Calculated properties

Compound  Space group  Case  Functional  Remark  Result  observed
orthorhombic Mn₃Pd₄Ag  Pmmm  -  r²SCAN + SOC  -  magnetic anisotropy energy density 0.31 MJ/m³; magnetocrystalline anisotropy (MCA) 0.079 meV per magnetic atom; magnetocrystalline anisotropy field μ₀H_A 1.7 T; hardness parameter κ 1.38; theoretical maximum energy product 41 kJ/m³; total spin magnetisation (μ₀M_spin) 0.46 T  -
hexagonal BaAu₂  P6/mmm  -  HSE06 + SOC  -  S (undoped, τ ∝ 1/DOS, 300 K) 8 μV/K; S (undoped, τ ∝ 1/DOS, 600 K) 14 μV/K; S (undoped, τ ∝ 1/DOS, 900 K) 17 μV/K  -
monoclinic NiRuSe₄  P2₁/c  at T = 600 K  DFT (r2SCAN)  -  50% thermal conductivity accumulation frequency at 100 nm grain size 91 cm⁻¹; 90% thermal conductivity accumulation frequency at 100 nm grain size 154 cm⁻¹  -
triclinic Ba₄Bi₂O₉  P1̄  conduction-band electrons  r²SCAN + SOC  -  S (600 K, doping 1e+18 cm⁻³) -574 μV/K; S (600 K, doping 1e+19 cm⁻³) -378 μV/K; S (600 K, doping 1e+20 cm⁻³) -192 μV/K; S (600 K, doping 1e+21 cm⁻³) -51 μV/K  -
monoclinic CaAl₂Si₂O₈  P2₁  -  r²SCAN + SOC  -  spin-orbit-induced spin splitting in the valence band 0.00 meV; conduction-band spin splitting 0.00 meV  -
anti-Ruddlesden–Popper Ba₄As₂O  I4/mmm  neutral As monovacancy, As-rich conditions  r²SCAN+rVV10  -  formation energy before relaxation 3.99 eV  -
tetragonal V₂Ni₉Rh  P4/mmm  -  DFT (r2SCAN)  -  average Bader charge of V 1.16 e; average Bader charge of Ni -0.22 e; average Bader charge of Rh -0.37 e  -
orthorhombic NiRhO₄  Cmmm  -  hybrid DFT (HSE06)  -  calculated electronic band gap 0.0 eV  -
a-(TiO₂)₀.₇(TeO₂)₀.₃  -  -  r²SCAN+rVV10  a learned potential made the glass  volumetric mass density 4.482 g/cm³; Young's modulus 79.173 GPa; average cation coordination number 5.065; mean bond length ⟨d⟩ 1.935 angstrom; energy of formation from the elements -2.623 eV/atom  -
tetragonal Ca₂CoPtN  P4/mmm  -  hybrid DFT (HSE06)  -  formation energy per atom -0.5 eV/atom  -
hexagonal Ti₆ZnGa  P6̄m2  (0001) slab  DFT (r2SCAN)  -  surface energy σ 1.6 J/m^2  -
orthorhombic CuCr₃S₅  Pna2₁  -  hybrid DFT (HSE06)  -  calculated electronic band gap 1.1 eV  -
orthorhombic La₄NiGe₃  Pmm2  -  DFT (r2SCAN)  -  density of states at the Fermi level 0.76 per eV per atom  -
monoclinic InGa₂As₃  Cc  antisite As on the Ga sublattice, 4a position with (x, y, z) = (0.0, 0.42, -0.0)  hybrid DFT (HSE06)  -  double donor level (+2/+1) above Ev 0.58 eV; double donor level (+2/+1) below Ec 0.42 eV; donor level (+1/0) above Ev 0.93 eV; donor level (+1/0) below Ec 0.08 eV  -
tetragonal ScZrN₂  P4/mmm  -  DFT (r2SCAN)  -  shear modulus G 180 GPa; Young's modulus 432 GPa; Poisson's ratio (μ) 0.20; ρ_calc 5.83 g/cm³; bulk modulus B 242 GPa; universal anisotropy 0.02  -
NaCuGaF6  C2/c  -  r²SCAN+U  -  average Bader charge of Na 0.92 e; average Bader charge of Cu 1.45 e; average Bader charge of Ga 2.19 e; average Bader charge of F -0.76 e  -
tetragonal MnRhGa₂  P4/mmm  -  DFT (r2SCAN)  -  Mn 3d partial density of states at the Fermi level per eV per Mn atom 0.58; Rh 4d partial density of states at the Fermi level per eV per Rh atom 0.35; Ga 4s partial density of states at the Fermi level per eV per Ga atom 0.040; Ga 4p partial density of states at the Fermi level per eV per Ga atom 0.19  -
triclinic HfZr₂CrC₄  P1  P1 site ordering  DFT (r2SCAN)  -  formation energy per atom -0.7 eV/atom  -
orthorhombic Sn₂GeSi₅  Cmm2  -  HSEsol+SOC  -  calculated minimum direct energy gap 0.557 eV; orientationally averaged effective hole mass (harmonic average) 0.159 m₀  -
tetragonal NiCu₂  I4/mmm  -  r²SCAN+rVV10  -  average volume per atom 11 A^3/atom  -
La3CoSi3  C2/m  -  DFT (r2SCAN)  -  EFG Vzz (Co) -5.05 ×10²¹ V/m²; EFG asymmetry parameter η at the Co site 0.47; magnitude of e²qQ/h at the Co site 51.3 MHz; highest ν_NQR(Co) 10.7 MHz  -
monoclinic La₂O₂(O₂)  C2/m  -  DFT (r2SCAN)  -  K0 127 GPa  -
tetragonal Sr₂Ni₃AgSb₄  P4̄m2  -  DFT (r2SCAN)  -  calculated electronic band gap 0.0 eV  -
beta-Si3N4  P63/m  Br on N's site, site 2c at 1/3 2/3 0.25, in the growth that favours it most  r²SCAN with HSE06 band edges  further charges may be stable  formation energy at the VBM for charge state +2 1.17 eV; formation energy at the VBM for charge state +1 3.56 eV; formation energy at the VBM for charge state 0 6.70 eV  -
cubic Ba₂MgTeO₆  Fm3̄m  conduction-band electrons  r²SCAN + SOC  -  S (900 K, doping 1e+18 cm⁻³) -512 μV/K; S (900 K, doping 1e+19 cm⁻³) -316 μV/K; S (900 K, doping 1e+20 cm⁻³) -139 μV/K  -
tetragonal Ti₃Ga  I4/mmm  -  DFT (r2SCAN)  -  average volume per atom 16 A^3/atom  Ti3Ga (P63/mmc): volume 16.54 Å³/atom (diffraction)
cubic ZrTaW₄  F4̄3m  -  DFT (r2SCAN)  -  Zr 4d partial density of states at the Fermi level per eV per Zr atom 0.34; Ta 5d partial density of states at the Fermi level per eV per Ta atom 0.36; W 5d partial density of states at the Fermi level per eV per W atom 0.37  -
rhombohedral NaHoS₂  R3̄m  holes  hybrid DFT (HSE06)  -  S (300 K, doping 1e+18 cm⁻³) 576 μV/K; S (300 K, doping 1e+19 cm⁻³) 379 μV/K; S (300 K, doping 1e+20 cm⁻³) 199 μV/K; S (300 K, doping 1e+21 cm⁻³) 88 μV/K  -
CeIn2GaBr6  P21/c  -  r²SCAN+U  -  nearest-neighbour Ce–Br distance 2.92 angstrom; nearest-neighbour Ga–Br distance 3.11 angstrom; nearest-neighbour In–Br distance 3.18 angstrom  -
tetragonal YPd₆Ge  P4/mmm  -  DFT (r2SCAN)  -  wavelength at the reflectance minimum 430 nm; R at the reflectance dip 54 %  -
monoclinic Nb₂Te₂S  P2₁/m  (0 1 0) slab  DFT (r2SCAN)  on (010), next to Nb  energy barrier for H₂ dissociation from the molecularly adsorbed state (r²SCAN) 0.33 eV; r2SCAN saddle-point energy for H₂ dissociation -0.04 eV; r2SCAN dissociative adsorption energy of H₂ (adjacent fragments) -0.08 eV  -
tetragonal MnCoGa₂  P4/mmm  (1 0 0) slab, outermost layer Mn (out of MnCo), subsurface 2 Ga  DFT (r2SCAN)  -  work function Φ 4.1 eV  -